Simulation summary

Task: estimate the DFT-r2SCAN result for tetragonal Mn$_5$Sb$_4$ (I4/m, No. 87) (remark: metallic, and in good metals electrons carry most of the heat).
Answer: bulk-to-shear modulus ratio 2.05, v$_l$ 3.30 km/s, transverse speed of sound 1.80 km/s, mean sound velocity v$_m$ 2.00 km/s, Debye temperature 211 K and minimal lattice thermal conductivity (k$_{min}$) 0.48 W m⁻¹ K⁻¹

Task: estimate the DFT-r2SCAN result for trigonal FrK$_2$H$_3$ (P$\bar{3}$m1, No. 164).
Answer: average high-frequency dielectric constant 2.860, zero-frequency electronic refractive index (directional average) 1.691 and birefringence n$_∥$ − n$_⊥$ relative to the optic axis 0.000

Q: What does DFT-r2SCAN give for cubic Sr$_2$RuTaO$_6$ (Fm$\bar{3}$m, No. 225)?
A: The ⟨q$_{Bader}$⟩(Sr) is 1.64 e, the ⟨q$_{Bader}$⟩(Ru) is 1.61 e, the ⟨q$_{Bader}$⟩(Ta) is 2.90 e and the ⟨q$_{Bader}$⟩(O) is -1.30 e.

Q: What does HSE06+D3(BJ) give for B substituting for Ge in orthorhombic CuGeO3 (Pmma) (1 in 8) (remark: not the ground state)?
A: The calculated largest spacing between adjacent energy levels near the Fermi level is 2.631 eV, the calculated energy gap between occupied and unoccupied states is 0.000 eV, the net spin magnetisation per cell is 7 μ_B and the largest atomic spin magnetic moment is 0.750 μ_B.
Experiment gives undoped CuGeO3 (Pmma) an optical gap of 3.5 eV (roughly, at an unstated temperature, from the absorption edge).

Q: What does DFT-r2SCAN give for Zr2PdN (Cmcm)?
A: The unscreened plasma frequency is 3.95 eV, the Fermi-surface rms average of v$_F$ is 3.28 ×10⁵ m/s, the ρ$_{0λ}$ product is 11.4 ×10⁻¹⁶ Ω m², the minimum unscreened plasma frequency is 3.53 eV, the highest plasma frequency ω$_p$ in any direction is 4.56 eV and the electrical resistivity times electron mean free path (ρ·λ) for transport along the best axis is 9.44 ×10⁻¹⁶ Ω m².

Task: estimate the r²SCAN+rVV10 result for rhombohedral K$_4$Y$_3$NpS$_8$ (R$\bar{3}$m, No. 166).
Answer: neptunium site moment 3.61 μ_B

Q: What does DFT-r2SCAN give for tetragonal U$_2$Co$_2$Al (P4/mbm, No. 127)?
A: The calculated band-gap energy is 0.00 eV.

Q: What does DFT-HSE06 give for tetragonal Ac$_2$CoFeO$_6$ (P4/mmm, No. 123)?
A: The calculated band-gap energy is 2.80 eV.

Task: estimate the DFT-r2SCAN result for orthorhombic Sc$_4$PtGeO (Cmcm, No. 63).
Answer: ⟨q$_{Bader}$⟩(Sc) 1.58 e, ⟨q$_{Bader}$⟩(Pt) -2.68 e, ⟨q$_{Bader}$⟩(Ge) -2.13 e and ⟨q$_{Bader}$⟩(O) -1.51 e

Task: estimate the DFT-r2SCAN result for Y2MgCu4Ga3 (P-4m2).
Answer: average Bader volume of Y 16.4 Å3, average Bader volume of Mg 6.4 Å3, average Bader volume of Cu 19.1 Å3 and average Bader volume of Ga 19.5 Å3

Task: estimate the r²SCAN+U result for ZnMn2GeO6 (R3).
Answer: Curie temp. 88 K, mean-field ordering temperature 144 K, θ$_{CW}$ 127 K, bandwidth of the spin-wave dispersion 40 meV, spin-wave exchange stiffness D 32 meV Å² and A$_{ex}$ 1.0 pJ/m

Q: What does DFT-r2SCAN give for rhombohedral Mg$_4$HfTa$_3$N$_8$ (R$\bar{3}$m, No. 166)?
A: The volume per atom is 10.6 Å³ per atom.

Task: estimate the DFT-r2SCAN result for In4N3P (Pm) (remark: without LO-TO splitting).
Answer: highest Γ-point phonon frequency 545 cm⁻¹

Task: estimate the DFT-r2SCAN result for tetragonal Sr$_3$Ge$_2$O$_7$ (I4/mmm, No. 139).
Answer: bulk-to-shear modulus ratio 1.59, v$_l$ 6.87 km/s, transverse speed of sound 4.02 km/s, mean sound velocity v$_m$ 4.46 km/s, Debye temperature 577 K and minimal lattice thermal conductivity (k$_{min}$) 1.6 W m⁻¹ K⁻¹

Task: estimate the DFT-r2SCAN result for Nb2BiS6 (C2/m).
Answer: density 4.592 g/cm3, nearest-neighbor distance averaged over all atoms 2.453 Å, a-axis lattice constant 11.61 Å, b-axis lattice constant 4.826 Å, lattice parameter c 8.427 Å and conventional unit-cell parameter β 115.9 degrees

Task: estimate the r²SCAN+rVV10 result for the (110) facet of tetragonal Al$_2$GeTe (I$\bar{4}$2d, No. 122) (Al-terminated, with GeTe beneath).
Answer: specific surface energy 0.79 J/m2